Calculated properties

At the r2SCAN+rVV10 level, NaNpSeS (R3m) shows a calculated minimum direct band gap of 0.85 eV.
At the hybrid DFT (HSE06) level, TlCdAsBr6 (P312) shows a calculated minimum direct band gap of 3.36 eV, a calculated SOC-corrected band gap of 2.89 eV and a calculated smallest direct gap including spin–orbit coupling (SOC) of 3.26 eV.
According to HSE06+D3, In2SbAs (I-42d) has a calculated minimum direct band gap of 0.54 eV, a calculated SOC-corrected band gap of 0.35 eV, a mass density of 5.86 g/cm3 and an energy above the lowest-energy combination of other phases of 11 meV/atom. Measurements on InAs0.50Sb0.50 (alloy, zinc blende, F-43m) find a band gap of 0.11 eV (film, 5 K, magneto-infrared transmission).
According to DFT (r2SCAN), CuHg2AlS4 (I-4) has a calculated minimum direct band gap of 0.50 eV and a calculated SOC-corrected band gap of 0.47 eV.
At the GW (G0W0 from r2SCAN) level, PbSnTe2 (R-3m) shows a calculated minimum direct band gap of 0.68 eV, a Z_VBM of 0.77 and a renormalisation factor Z at the conduction-band minimum of 0.78.
At the hybrid DFT (HSE06) level, Cs3Y3USe8 (R-3m) shows a calculated minimum direct band gap of 2.38 eV.
According to DFT (r2SCAN), BiGaO3 (P4mm) has a calculated minimum direct band gap of 3.20 eV and a calculated SOC-corrected band gap of 2.00 eV.
According to r2SCAN+rVV10, Hg2BrF (Cm) has a calculated minimum direct band gap of 2.58 eV and a calculated SOC-corrected band gap of 2.01 eV.
At the hybrid DFT (HSE06) level, La2LuAlSi2O10 (P-1) shows a calculated minimum direct band gap of 6.63 eV.
At the B3LYP level, praseodymium scandate (Pnma) (remark: 4f levels left out) shows a calculated minimum direct band gap of 6.30 eV. Experimentally, it has a band gap of 4.74 eV.
According to hybrid DFT (HSE06), SrCrTeO6 (P312) has a calculated minimum direct band gap of 2.92 eV and a calculated SOC-corrected band gap of 2.92 eV.
At the hybrid DFT (HSE06) level, ErMoO4Br (P-1) (remark: 4f levels left out) shows a calculated minimum direct band gap of 3.27 eV.
At the r2SCAN+rVV10 level, NbSb2AsO8 (Pc) (spin-restricted) shows a calculated minimum direct band gap of 2.36 eV.
At the hybrid DFT (HSE06) level, NaSn2VCl8 (P2/m) shows a calculated minimum direct band gap of 2.09 eV and a calculated SOC-corrected band gap of 2.07 eV.
At the hybrid DFT (HSE06) level, WMoTe2Se2 (P3m1) shows a calculated minimum direct band gap of 0.64 eV, a calculated SOC-corrected band gap of 0.33 eV and a calculated smallest direct gap including spin–orbit coupling (SOC) of 0.33 eV.
According to hybrid DFT (HSE06), RbTlOsF6 (P312) has a calculated minimum direct band gap of 2.24 eV.
According to hybrid DFT (HSE06), Cu2In2Se3S (C2) has a calculated minimum direct band gap of 0.88 eV. As measured, CuInS0.5Se1.5 (alloy, I-42d) has a band gap of 1.0 eV (film, spray pyrolysis).
According to hybrid DFT (HSE06), KNiFe2Br8 (P1) has a calculated minimum direct band gap of 1.48 eV.
According to r2SCANh, lead zirconium oxide (Pbam) has a calculated minimum direct band gap of 3.93 eV, a calculated SOC-corrected band gap of 3.63 eV and a mass density of 8.04 g/cm3. Experimentally, PbZrO3 (Pbam) has a density of 8.3 g/cm³.
At the hybrid DFT (HSE06) level, Pm2GaSbO7 (Imma) (remark: 4f levels left out) shows a calculated minimum direct band gap of 4.11 eV, a calculated SOC-corrected band gap of 4.11 eV and a calculated smallest direct gap including spin–orbit coupling (SOC) of 4.11 eV.
According to r2SCAN+rVV10, FrKS (P4/nmm) has a calculated minimum direct band gap of 2.47 eV, a calculated SOC-corrected band gap of 2.41 eV and a calculated smallest direct gap including spin–orbit coupling (SOC) of 2.41 eV.
At the hybrid DFT (HSE06) level, CuAlGeTe4 (I-4) shows a calculated minimum direct band gap of 1.46 eV, a calculated SOC-corrected band gap of 0.71 eV, a mass density of 5.37 g/cm3 and an energy above the lowest-energy combination of other phases of 6 meV/atom.
According to hybrid DFT (HSE06), C15H10N2OS (P-1) has a calculated minimum direct band gap of 3.04 eV and a calculated SOC-corrected band gap of 2.92 eV.
According to hybrid DFT (HSE06), SrAg2Se2 (P-3m1) has a calculated minimum direct band gap of 1.50 eV.